DFT results

At the r2SCAN level, CTaZr [Pmmn] (remark: metallic, and in good metals electrons carry most of the heat) shows a bulk over shear modulus of 1.94, a longitudinal sound speed of 5.42 km/s, a transverse sound speed of 3.00 km/s, a mean sound speed of 3.34 km/s, a Debye temperature of 398 K and a minimum lattice thermal conductivity of 1.0 W/(m K). According to r2SCAN+rVV10, Mo3S4Se4W [P-6m2] has a bulk over shear modulus of 1.42, a longitudinal sound speed of 4.01 km/s, a transverse sound speed of 2.42 km/s, a mean sound speed of 2.67 km/s, a Debye temperature of 296 K and a minimum lattice thermal conductivity of 0.68 W/(m K). According to r2SCAN, Ag3STe [P-1] (remark: metallic, and in good metals electrons carry most of the heat) has a bulk over shear modulus of 3.26, a longitudinal sound speed of 2.44 km/s, a transverse sound speed of 1.14 km/s, a mean sound speed of 1.28 km/s, a Debye temperature of 134 K and a minimum lattice thermal conductivity of 0.33 W/(m K). According to r2SCAN, Hf4PdPt3 [Pm] (remark: metallic, and in good metals electrons carry most of the heat) has a bulk over shear modulus of 3.29, a longitudinal sound speed of 4.04 km/s, a transverse sound speed of 1.88 km/s, a mean sound speed of 2.12 km/s, a Debye temperature of 238 K and a minimum lattice thermal conductivity of 0.62 W/(m K). According to r2SCAN, Fe3Ir [Pmmn] (remark: metallic, and in good metals electrons carry most of the heat) has a bulk over shear modulus of 2.60, a longitudinal sound speed of 4.86 km/s, a transverse sound speed of 2.45 km/s, a mean sound speed of 2.75 km/s, a Debye temperature of 352 K and a minimum lattice thermal conductivity of 1.0 W/(m K). At the r2SCAN level, La2MnIr4Ge3 [P-4m2] (remark: metallic, and in good metals electrons carry most of the heat) shows a bulk over shear modulus of 3.14, a longitudinal sound speed of 4.32 km/s, a transverse sound speed of 2.04 km/s, a mean sound speed of 2.30 km/s, a Debye temperature of 258 K and a minimum lattice thermal conductivity of 0.66 W/(m K). According to r2SCAN, Na2LiAlP2 [Cmce] has a bulk over shear modulus of 1.42, a longitudinal sound speed of 6.37 km/s, a transverse sound speed of 3.84 km/s, a mean sound speed of 4.25 km/s, a Debye temperature of 476 K and a minimum lattice thermal conductivity of 1.1 W/(m K). According to r2SCAN, FeGaRh2 [P4/mmm] (remark: metallic, and in good metals electrons carry most of the heat) has a bulk over shear modulus of 2.88, a longitudinal sound speed of 5.56 km/s, a transverse sound speed of 2.71 km/s, a mean sound speed of 3.04 km/s, a Debye temperature of 381 K and a minimum lattice thermal conductivity of 1.1 W/(m K). Experimentally, W2B (I4/mcm) has a Debye temperature of 373 K (calorimetric, low-temperature specific heat). According to r2SCAN, W2B [I4/mcm] (remark: metallic, and in good metals electrons carry most of the heat) has a bulk over shear modulus of 2.07, a longitudinal sound speed of 5.79 km/s, a transverse sound speed of 3.14 km/s, a mean sound speed of 3.50 km/s, a Debye temperature of 452 K and a minimum lattice thermal conductivity of 1.3 W/(m K). According to r2SCAN, SSn3Y5 [P63/mcm] (remark: metallic, and in good metals electrons carry most of the heat) has a bulk over shear modulus of 1.37, a longitudinal sound speed of 4.96 km/s, a transverse sound speed of 3.01 km/s, a mean sound speed of 3.33 km/s, a Debye temperature of 334 K and a minimum lattice thermal conductivity of 0.69 W/(m K). When AlO(OH) (Pmn21) is measured, the longitudinal speed of sound is 10.04 km/s (single crystal, 295 K, Brillouin scattering) and the transverse speed of sound is 6.41 km/s (single crystal, 295 K, Brillouin scattering). At the r2SCAN+rVV10 level, AlO(OH) [Cmc21] shows a bulk over shear modulus of 1.54, a longitudinal sound speed of 8.37 km/s, a transverse sound speed of 4.94 km/s, a mean sound speed of 5.48 km/s, a Debye temperature of 818 K and a minimum lattice thermal conductivity of 2.6 W/(m K). According to r2SCAN, Ca3Ni6Zn2 [Im-3m] (remark: metallic, and in good metals electrons carry most of the heat) has a bulk over shear modulus of 1.91, a longitudinal sound speed of 5.06 km/s, a transverse sound speed of 2.81 km/s, a mean sound speed of 3.13 km/s, a Debye temperature of 372 K and a minimum lattice thermal conductivity of 0.95 W/(m K). According to r2SCAN, Au3CuY3 [Imm2] (remark: metallic, and in good metals electrons carry most of the heat) has a bulk over shear modulus of 4.61, a longitudinal sound speed of 3.43 km/s, a transverse sound speed of 1.41 km/s, a mean sound speed of 1.59 km/s, a Debye temperature of 168 K and a minimum lattice thermal conductivity of 0.44 W/(m K). At the r2SCAN level, BiPd6Pt2 [C2/m] (remark: metallic, and in good metals electrons carry most of the heat) shows a bulk over shear modulus of 4.55, a longitudinal sound speed of 4.02 km/s, a transverse sound speed of 1.66 km/s, a mean sound speed of 1.87 km/s, a Debye temperature of 222 K and a minimum lattice thermal conductivity of 0.64 W/(m K). At the r2SCAN+rVV10 level, RbCdGeAs2 [P-1] shows a bulk over shear modulus of 1.56, a longitudinal sound speed of 3.23 km/s, a transverse sound speed of 1.90 km/s, a mean sound speed of 2.10 km/s, a Debye temperature of 208 K and a minimum lattice thermal conductivity of 0.43 W/(m K). At the r2SCAN level, IrRu2Y3 [P4/mmm] (remark: metallic, and in good metals electrons carry most of the heat) shows a bulk over shear modulus of 2.35, a longitudinal sound speed of 4.61 km/s, a transverse sound speed of 2.40 km/s, a mean sound speed of 2.69 km/s, a Debye temperature of 297 K and a minimum lattice thermal conductivity of 0.72 W/(m K). According to r2SCAN, Al2Ce2Co15 [R-3m] (remark: metallic, and in good metals electrons carry most of the heat) has a bulk over shear modulus of 2.97, a longitudinal sound speed of 5.21 km/s, a transverse sound speed of 2.51 km/s, a mean sound speed of 2.82 km/s, a Debye temperature of 357 K and a minimum lattice thermal conductivity of 1.0 W/(m K). At the r2SCAN+U level, Ni2O8Te3 [C2/c] shows a bulk over shear modulus of 1.50, a longitudinal sound speed of 4.38 km/s, a transverse sound speed of 2.60 km/s, a mean sound speed of 2.88 km/s, a Debye temperature of 354 K and a minimum lattice thermal conductivity of 0.91 W/(m K). At the r2SCAN level, Sc3Pd12Al [P4/mmm] (remark: metallic, and in good metals electrons carry most of the heat) shows a bulk over shear modulus of 2.89, a longitudinal sound speed of 4.97 km/s, a transverse sound speed of 2.42 km/s, a mean sound speed of 2.72 km/s, a Debye temperature of 326 K and a minimum lattice thermal conductivity of 0.88 W/(m K). According to r2SCAN, LiPSr [P63/mmc] has a bulk over shear modulus of 1.20, a longitudinal sound speed of 5.68 km/s, a transverse sound speed of 3.57 km/s, a mean sound speed of 3.93 km/s, a Debye temperature of 416 K and a minimum lattice thermal conductivity of 0.90 W/(m K). At the r2SCAN+rVV10 level, Bi3Pr5 [P63/mcm] (remark: metallic, and in good metals electrons carry most of the heat) shows a bulk over shear modulus of 1.89, a longitudinal sound speed of 3.45 km/s, a transverse sound speed of 1.92 km/s, a mean sound speed of 2.14 km/s, a Debye temperature of 200 K and a minimum lattice thermal conductivity of 0.40 W/(m K). At the r2SCAN level, Ge3P4 [P-43m] shows a bulk over shear modulus of 1.32, a longitudinal sound speed of 5.69 km/s, a transverse sound speed of 3.49 km/s, a mean sound speed of 3.85 km/s, a Debye temperature of 420 K and a minimum lattice thermal conductivity of 0.94 W/(m K). At the r2SCAN level, As4Hf2Ni4Zr [Pm] (remark: metallic, and in good metals electrons carry most of the heat) shows a bulk over shear modulus of 2.12, a longitudinal sound speed of 5.08 km/s, a transverse sound speed of 2.73 km/s, a mean sound speed of 3.05 km/s, a Debye temperature of 361 K and a minimum lattice thermal conductivity of 0.93 W/(m K). At the r2SCAN+U level, Ni2(SO4)3 [R-3] shows a bulk over shear modulus of 1.12, a longitudinal sound speed of 5.28 km/s, a transverse sound speed of 3.37 km/s, a mean sound speed of 3.71 km/s, a Debye temperature of 479 K and a minimum lattice thermal conductivity of 1.3 W/(m K).